DFT results

DFT (r2SCAN) gives the molybdenum platinum silicide MoPt$_{3}$Si$_{4}$ (Pnma, No. 62) a DOS(E$_{F}$) (with SOC) of 0.20 per eV per atom.

DFT (r2SCAN) gives the nickel gallium vanadium selenide NiGaV$_{3}$Se$_{8}$ (R3m, No. 160) a DOS-weighted average phonon frequency ω$_{av}$ of 168 1/cm, a Debye temp. (from avg. phonon frequency) of 322 K, a width of the largest phonon bandgap of 27 1/cm, a zero-point energy (ZPE) of 31.2 meV per atom and a specific isochoric heat capacity c$_{v}$ at T = 298 K of 0.334 kJ/(kg K).

r2SCAN+U predicts that the lithium aluminum vanadium fluoride LiAlVF$_{6}$ (P$\bar{3}$1c, No. 163) has a CBM effective mass of 0.62 m_0.

DFT (r2SCAN) predicts that HfFeCoIn (F-43m) has an E_above_hull of 164 meV per atom, a cohesion energy of 4.67 eV/atom, a ρ$_{calc}$ of 10.88 g/cm^3 and a formation energy with SOC of -0.133 eV/atom.

r2SCAN+U predicts that SmMn(SeO3)2Cl (P-1) has a principal component of the electric field gradient at the manganese site of 3.77 ×10²¹ V/m², a quadrupole asymmetry parameter for manganese of 0.87, an absolute value of eQV_zz/h at the manganese nucleus of 30.1 MHz, a highest zero-field quadrupole resonance frequency of the Mn nuclei of 8.12 MHz, a principal component of the electric field gradient at the chlorine site of -1.95 ×10²¹ V/m² and a quadrupole asymmetry parameter for chlorine of 0.57.

DFT (r2SCAN) gives intermetallic Hf$_{2}$Sn (I4/mmm, No. 139) a formation energy of -0.33 eV/atom.

r2SCAN+rVV10 gives La$_{3}$AsS$_{5}$Br$_{2}$ (Cc, No. 9) an E_above_hull of 0.0 meV per atom, a cohesion energy of 5.09 eV/atom and a ρ$_{calc}$ of 4.78 g/cm^3.

r2SCAN+U predicts that O'3-NaNiO$_{2}$ (300 K) has a third- to second-order force ratio F$_{3}$/F$_{2}$ in percent at classical thermal displacements of 15, a four-phonon scattering as a percentage of all scattering of heat-carrying phonons of 8 and a wave-like tunneling share of κ$_{L}$ in percent of 1.

r2SCAN+rVV10 predicts that cubic Ni (100)/rhombohedral AlF$_{3}$ (01$\bar{1}$2) (remark: this method failed a lab check: work of separation) has a work of interfacial separation of 0.53 J/m2.

PBE0 gives the Ge$_\text{La}$–N$_\text{O}$ pair in hexagonal La$_{2}$O$_{3}$ (P$\bar{3}$m1, No. 164) a complex binding energy (isolated defects minus complex) for (Ge$_\text{La}$–N$_\text{O}$)$^{0}$ formed from Ge$_\text{La}^{+}$ + N$_\text{O}^{-}$ of 1.05 eV.

r2SCAN and r2SCAN+rVV10 gives CsBiSiS$_{4}$ (P2$_{1}$/c, No. 14) a highest polar longitudinal optical phonon frequency of 579 1/cm.

DFT (r2SCAN) gives theta-Al$_{2}$Cu (-2.4% equibiaxial strain in (100)) a mean atomic volume of 14.0 Å3/atom. Measurements on unstrained Al2Cu (I4/mcm) find a volume of 14.96 Å³/atom (diffraction).